Mg3Ag2Sn [P4/mmm]
functional: r²SCAN
incompressibility: 61 GPa

monoclinic AgO
functional: r²SCAN
incompressibility: 76 GPa

orthorhombic ThZr3Ni2 [Fmm2, no. 42]
functional: r²SCAN
incompressibility: 111 GPa

orthorhombic MnPd4Zn3 [Pmmm, no. 47]
functional: r²SCAN
incompressibility: 155 GPa

Rb2WBr2Cl4 [I4/mmm]
functional: r²SCAN+U+rVV10
incompressibility: 18 GPa

Rh3Cu5 [I-4m2]
functional: PET-OMat-S (machine-learned potential)
incompressibility: 169 GPa

tetragonal Y4HfN5 [I4, no. 79]
functional: r²SCAN
incompressibility: 181 GPa

Sc2Cu2Sn [P4/mbm]
functional: r²SCAN
incompressibility: 97 GPa

monoclinic C10H4N2S4 [P21/c, no. 14]
functional: r²SCAN+rVV10
incompressibility: 12 GPa

orthorhombic TaPd2 [Immm, no. 71]
functional: r²SCAN
incompressibility: 225 GPa

monoclinic Sr2LaInSe4 [P2/m, no. 10]
functional: r²SCAN+rVV10
incompressibility: 46 GPa

rhombohedral Zn2In2Se5 [R3m, no. 160]
functional: r²SCAN+rVV10
incompressibility: 52 GPa

cubic CuSc5Te8 [F-43m, no. 216]
functional: r²SCAN+rVV10
incompressibility: 54 GPa

Y3RhPd2Ga3 [P-62m]
functional: r²SCAN
incompressibility: 103 GPa

rhombohedral Sr3Ca3TiS8 [R-3m, no. 166]
functional: r²SCAN+rVV10
incompressibility: 55 GPa

C3H7NO2Se [P212121]
functional: MACE-MPA-0+D3(BJ) (machine-learned potential)
incompressibility: 25 GPa

monoclinic Rb2Se2O7 [C2/c, no. 15]
functional: r²SCAN
incompressibility: 22 GPa

Y2Ni2Sn [Immm]
functional: PBEsol
incompressibility: 100 GPa

cubic W3Ni2N [P4132, no. 213]
functional: r²SCAN
incompressibility: 327 GPa

rhombohedral Ag6Pd [R-3, no. 148]
functional: EAM (force field)
incompressibility: 106 GPa

tetragonal Ho5Ni2Bi [I4/mcm, no. 140]
functional: r²SCAN
incompressibility: 65 GPa

triclinic Mg3Cr4(PO4)6 [P-1, no. 2]
functional: r²SCAN+U
incompressibility: 137 GPa

Cu2PbSe2Te [Imm2]
functional: PET-MAD-S 1.6 (machine-learned potential)
incompressibility: 53 GPa

orthorhombic MgCr2O4 [Cmcm, no. 63]
functional: r²SCAN+U
incompressibility: 202 GPa
experiment: bulk modulus 185.4 GPa (with its pressure derivative fixed at 4, by x-ray diffraction under pressure)